DFT results

At the r2SCAN+rVV10 level, monoclinic VTc2O8 [C2/m] (remark: has imaginary modes; without LO-TO splitting) shows a highest phonon wavenumber at q = 0 (without LO–TO splitting) of 942 cm-1.

According to PET-OMat-S (machine-learned potential), hexagonal BaAu2 [P6/mmm] (remark: without LO-TO splitting) has a highest phonon wavenumber at q = 0 (without LO–TO splitting) of 103 cm-1.

At the r2SCAN+rVV10 level, triclinic BaAu2SnSe3S [P1] (remark: without LO-TO splitting) shows a highest phonon wavenumber at q = 0 (without LO–TO splitting) of 322 cm-1.

According to DFT-r2SCAN, rhombohedral KLuO2 [R-3m] (remark: without LO-TO splitting) has a highest phonon wavenumber at q = 0 (without LO–TO splitting) of 503 cm-1.

According to DFT-r2SCAN, trigonal Zn16Zr15TiN32 [P3m1] (remark: without LO-TO splitting) has a highest phonon wavenumber at q = 0 (without LO–TO splitting) of 690 cm-1.

According to MACE-MPA-0 (machine-learned potential), trigonal Na2LiFeH6 [P-3m1] (remark: without LO-TO splitting) has a highest phonon wavenumber at q = 0 (without LO–TO splitting) of 1853 cm-1.

At the DFT-r2SCAN level, wolframite-type ZnMoO4 (remark: without LO-TO splitting) shows a highest phonon wavenumber at q = 0 (without LO–TO splitting) of 879 cm-1. In experiments on it, the highest zone-centre phonon is 878 cm⁻¹ (powder, FT-Raman).

According to PET-OMAD-S (machine-learned potential), AgAuSn [R-3m] (remark: without LO-TO splitting) has a highest phonon wavenumber at q = 0 (without LO–TO splitting) of 175 cm-1.

According to DFT-HSE06, tetragonal AgMn2InTe4 [I-42m] (-0.75% isotropic strain within the (001) plane) (remark: without LO-TO splitting) has a highest phonon wavenumber at q = 0 (without LO–TO splitting) of 185 cm-1.

At the DFT-r2SCAN level, rhombohedral MnPbO3 [R-3] (remark: without LO-TO splitting) shows a highest phonon wavenumber at q = 0 (without LO–TO splitting) of 693 cm-1.

According to DFT-r2SCAN, orthorhombic CaAg2 [Imma] (remark: without LO-TO splitting) has a highest phonon wavenumber at q = 0 (without LO–TO splitting) of 189 cm-1.

According to DFT-PBEsol, rhombohedral BaTiO3 [R3m] (at 10 GPa) (remark: doubtful: two programs disagree under PBEsol; without LO-TO splitting) has a highest phonon wavenumber at q = 0 (without LO–TO splitting) of 507 cm-1. Experiment gives BaTiO3 (R3m) at ambient pressure a highest zone-centre phonon of 522 cm⁻¹ (single crystal, Raman scattering).

At the DFT-r2SCAN level, hexagonal YNi2Al3 [P6/mmm] (remark: without LO-TO splitting) shows a highest phonon wavenumber at q = 0 (without LO–TO splitting) of 493 cm-1.

According to r2SCAN+rVV10, monoclinic Mg(H2SO4)2(HSO4)2 [P2_1/c] (remark: without LO-TO splitting) has a highest phonon wavenumber at q = 0 (without LO–TO splitting) of 3134 cm-1.

According to DFT-r2SCAN, TiNbMoCu [F-43m] (-1% biaxial strain in the (001) plane) (remark: without LO-TO splitting) has a highest phonon wavenumber at q = 0 (without LO–TO splitting) of 240 cm-1.

According to DFT-PBEsol, trigonal Ti5NbN6 [P-3m1] (remark: without LO-TO splitting) has a highest phonon wavenumber at q = 0 (without LO–TO splitting) of 599 cm-1.